DFT results

Within r²SCAN+rVV10 with HSE06 band edges, a selenium monovacancy (VSe) in WMo3Se8 [No. 187] (Wyck. 2h, x/a = 1/3, y/b = 2/3, z/c = 0.44, growth limit with the lowest defect E_f) is found to have a formation energy with Fermi level at valence band top (charge 0) of 2.16 eV, a formation energy with Fermi level at valence band top (charge -1) of 3.07 eV and a formation energy with Fermi level at valence band top (charge -2) of 4.54 eV. Within r2SCAN, BaLaNi2Ge4 [No. 38] is found to have a unscreened plasma energy of free electrons of 4.15 eV, a least unscreened plasma energy over polarisations of 2.85 eV, a lowest plasmon of 12.62 eV, a sunlight absorbed by an opaque piece of 48 %, a daylight through a 10 nm film of 35 % and a width of hyperbolic range of 0.00 eV. Within r2SCAN, Mg4CuGa [No. 97] is found to have an elastic constant (C11) of 70.4 GPa, an elastic constant (C12) of 58.6 GPa, an elastic constant (C13) of 41.2 GPa, an elastic constant (C33) of 88.5 GPa, an elastic constant (C44) of 34.1 GPa and an elastic constant (C66) of 26.4 GPa. Experimentally, Ni3Al (Pm-3m) has a C12 of 149 GPa (L1_2, extrapolated to 0 K), a C44 of 125 GPa (quoted from Yoo), an ordered moment of 0.075 μB (cubic Cu3Au type (L1_2), for Ni, magnetisation) and a Poisson's ratio of 0.305 (cubic L12, ceramic, 300 K). L12 trinickel aluminide was studied in r2SCAN, where its elastic constant C12 equals 165.9 GPa, its elastic constant C44 equals 153.8 GPa, its largest spin moment on one atom equals 0.349 μB, its Poisson's ratio (Hill average) equals 0.284, its longitudinal speed of sound in a polycrystal equals 6.635 km/s and its transverse speed of sound in a polycrystal equals 3.641 km/s.